Calculated properties

Task: estimate the rev-vdW-DF2 result for an isolated sheet of monoclinic Ge₄S₂SeTe (Cm, No. 8) (1-layer).
Answer: energy of cleavage 0.5 J/m2

Q: What does r²SCAN+rVV10 give for tetragonal B₂NAs (P4̄m2, No. 115) (under biaxial strain of +1% in the (001) plane)?
A: The E(ε) − E(0) is 2.505 meV per atom and the mean biaxial stress (tension positive) is 4.380 GPa.

Q: What does DFT (PBEsol) give for cubic TlWO₃ (thallium tungsten oxide) (Pm3̄m, No. 221) (wavelength: 633, thickness: 200)?
A: The absolute reflectance anisotropy between polarizations at 633 nm is 0 points.

Q: What does r2SCAN meta-GGA give for cubic Sm₂Bi₂Si₃O₁₂ (I2₁3, No. 199)?
A: The high-frequency dielectric constant ε∞ is 3.63, the min. optical phonon freq. is 35 cm^-1, the maximum phonon frequency ω_max at Γ (with NAC) is 1004 cm^-1 and the width of the negative-permittivity region between 770 and 1250 cm⁻¹ is 106 cm^-1.

Task: estimate the DFT (PBEsol) result for GaAlN2 (R3m).
Answer: atomic volume 11 Å^3/atom

Q: What does HSE06 hybrid DFT give for monoclinic FePSe (P2₁/c, No. 14)?
A: The computed direct band gap is 1.20 eV.

Task: estimate the r2SCAN meta-GGA result for tetragonal YBi₂O₄Br (P4/mmm, No. 123).
Answer: ρ 7.76 g/cm³, ΔE vs. competing phases -73 meV per atom and crystal binding energy relative to isolated atoms 4.85 eV per atom

Measurements on ZnAl2S4 (Fd-3m) find a volume of 17.88 Å³/atom (diffraction).
Task: estimate the DFT (PBEsol) result for tetragonal zinc thioaluminate (I4̄, No. 82).
Answer: atomic volume 20 Å^3/atom

Q: What does r²SCAN+rVV10 give for hexagonal Ba₄OBr₃Cl₃ (P6₃mc, No. 186)?
A: The ρ is 4.44 g/cm³, the ΔE vs. competing phases is 8 meV per atom and the crystal binding energy relative to isolated atoms is 4.69 eV per atom.

Task: estimate the r2SCAN meta-GGA result for cubic Mn₄Ni₅Sb₄ (manganese nickel antimonide) (P4̄3m, No. 215).
Answer: magnetic moment 1.3 Bohr magnetons per atom

Q: What does DFT (PBEsol) give for orthorhombic intermetallic Ru₂CuAl (Pmm2, No. 25)?
A: The lowest zone-centre optic mode frequency (negative when imaginary) is 98.38 cm^-1, the λep is 0.507 and the electronic mean free path ℓ at 300 K is 3.620 nm.

Q: What does PET-OMAD-S (machine-learned potential) give for tetragonal Y₃GaN₄ (yttrium gallium nitride) (P4̄m2, No. 115)?
A: The atomic volume is 16 Å^3/atom.

Q: What does r2SCAN meta-GGA give for Be2BrF3 (C2)?
A: The large-polaron mass m_pol (electrons) is 0.750 mₑ, the Fröhlich electron–LO-phonon coupling constant α for the conduction band is 1.99, the Fröhlich polaron binding energy for electrons is 166.1 meV, the Fröhlich coupling constant for holes is 6.47, the average LO phonon energy is 81 meV and the high-frequency relative permittivity used in polaron modelling is 2.14.

Q: What does r2SCAN meta-GGA give for RbLiSn2P2 (P-3m1) (gap: HSE06, wavelength: 589, thickness: 500)?
A: The computed EP at the smallest direct gap is 2.57 eV.

Task: estimate the r2SCAN meta-GGA result for tetragonal intermetallic Co₂Ni₃Zn₅ (P4/mmm, No. 123).
Answer: ρ 8.72 g/cm³, ΔE vs. competing phases 36 meV per atom, crystal binding energy relative to isolated atoms 3.22 eV per atom and DOS at EF 0.32 per eV per atom

When BaTiO3 (P4mm) is measured, the electronic permittivity is 5.76 (approximate, square of visible refractive index 2.4).
Task: estimate the r²SCAN with independent particles and HSE06's gap result for 6H-barium titanate.
Answer: ion-clamped dielectric constant within the independent-particle approximation (IPA) 4.94, νd 19.5, variation of the optical absorption onset with polarisation 0.11 eV, maximum theoretical power conversion efficiency (PCE) of a solar absorber layer 500 nm thick 0.8 % and abs. coeff. (589 nm) 0.00 per μm